{"formula": "Mg3TaN3", "sg": "Cmcm", "xc": "PBEsol", "remark": "without LO-TO splitting", "highest zone-center phonon [cm-1]": 847}
{"formula": "GeHBr3", "sg": "P63, No. 173", "xc": "rVV10", "remark": "without LO-TO splitting", "highest zone-center phonon [cm-1]": 2086}
{"formula": "ThSi2-type YSi2", "sg": "I41/amd", "case": "-3% uniaxial strain along [100]", "xc": "PET-OMat-S (machine-learned potential)", "remark": "without LO-TO splitting", "highest zone-center phonon [cm-1]": 411}
{"formula": "SO2", "sg": "P212121", "case": "at 4 GPa", "xc": "vdW-DF-C09", "remark": "without LO-TO splitting", "highest zone-center phonon [cm-1]": 1185, "experiment": "SO2 (Aea2) at ambient pressure: highest zone-centre phonon = 1322 cm⁻¹ (infrared absorption)"}
{"formula": "SrGe4O9", "sg": "C2, No. 5", "xc": "r2SCAN", "remark": "without LO-TO splitting", "highest zone-center phonon [cm-1]": 898}
{"formula": "Ir2Mo3Nb4", "sg": "P-3m1, No. 164", "xc": "PBEsol", "remark": "without LO-TO splitting", "highest zone-center phonon [cm-1]": 223}
{"formula": "Al2Cu2NiPtTi2", "sg": "P-4m2, No. 115", "xc": "PBEsol", "remark": "without LO-TO splitting", "highest zone-center phonon [cm-1]": 330}
{"formula": "CaSrTeSe", "sg": "R3m, No. 160", "xc": "r2SCAN+rVV10", "remark": "without LO-TO splitting", "highest zone-center phonon [cm-1]": 211}